With r2SCAN meta-GGA, we obtain for Pt3ScSi2 (space group C2/m) a ρλ along the worst axis of 43.3 ×10⁻¹⁶ Ω m². With r2SCAN meta-GGA, we obtain for CaLa2O6Pt (space group P21/c) (at 600 K) a phonon thermal conductivity along the a axis of 1.9 W/(m·K), a κ_lat (b axis) of 1.8 W/(m·K) and a κL,c of 1.9 W/(m·K). Calculations on Br6TeTl2 (space group P4/mnc) (on the r2SCAN+rVV10 structure) with G0W0@PBE yield a theoretical band gap Eg of 3.12 eV. Experiment gives it an optical gap of 2.06 eV (optical). With r2SCAN meta-GGA, we obtain for CCoPtSc2 (space group P4/mmm) a Co spin moment magnitude (with SOC) of 1.32 μ_B and a total spin mag. moment incl. SO coupling of 1.32 μB per formula unit. With G0W0+BSE, we obtain for wurtzite AlAs (space group P63mc) (+2.4% uniaxial strain along [0001], other dimensions held) a BSE refractive index at 589 nm of 3.275. When unstrained AlAs (F-43m) is measured, the refractive index is 3.2 (300 K). Calculations on CuGaPdSr (space group R3m) with r2SCAN meta-GGA yield a mean atomic volume of 21.6 Å³/atom. Calculations on Mg3MnPd4 (space group P4/mmm) with r2SCAN meta-GGA yield a mean Mg Bader volume of 5.5 Å3, a mean Mn Bader volume of 12.3 Å3 and a mean Pd Bader volume of 23.8 Å3. Calculations on the nitrogen vacancy in AlNO2Zn2 (space group Cmc21) (in equilibrium with the phases into which the crystal would decompose) with r²SCAN with HSE06 band edges (remark: further charges may be stable) yield a formation energy with the Fermi level at midgap of 2.39 eV. Calculations on L12 uranium trialuminide with revTPSS yield a spin magnetic moment μS on the uranium atom of 2.08 μ_B. Calculations on MoVZr (space group Imma) with HSE06 hybrid DFT (remark: doubtful: it includes the strain energy of another functional's geometry) yield an E_form of -0.09 eV per atom. With r2SCAN meta-GGA, we obtain for Hf3NSc (space group Pmn21) a Vzz at the Sc nucleus of -1.56 ×10²¹ V/m², a quadrupole asymmetry parameter for scandium of 0.86, a modulus of the scandium nuclear quadrupole coupling e²Qq/h of 8.30 MHz, a highest Sc NQR frequency of 1.64 MHz, a Vzz at the N nucleus of -0.44 ×10²¹ V/m² and a quadrupole asymmetry parameter for nitrogen of 0.49. Calculations on Cu2S4SiSr (space group I-42m) with r2SCAN meta-GGA yield an electron effective mass in the ab plane of 0.48 m_e and an electron m* (∥ c) of 0.49 m_e. Calculations on Fr2RbYbF6 (space group Fm-3m) with r2SCAN meta-GGA yield a magnetic moment per atom of 0.10 μB per atom. With r²SCAN+U, we obtain for nickel(III) phosphate (space group Pnma) a volume magnetization μ0M of 0.18 T and a spin polarization at EF of 92 %. Calculations on the (11-20) surface of InGaO2 (space group R-3m) (4.5 Å film) with DFT-LDA (remark: doubtful: it includes the strain energy of another functional's geometry) yield a specific surface energy of 1.47 J m⁻². Calculations on holes in Sr3Hf2TiO9 (space group P-3m1) with r²SCAN+SOC yield a maximum S²σ/τ at 300 K of 32 ×10¹⁰ W/(m K² s), a maximum S²σ/τ at 600 K of 60 ×10¹⁰ W/(m K² s) and a maximum S²σ/τ at 900 K of 77 ×10¹⁰ W/(m K² s).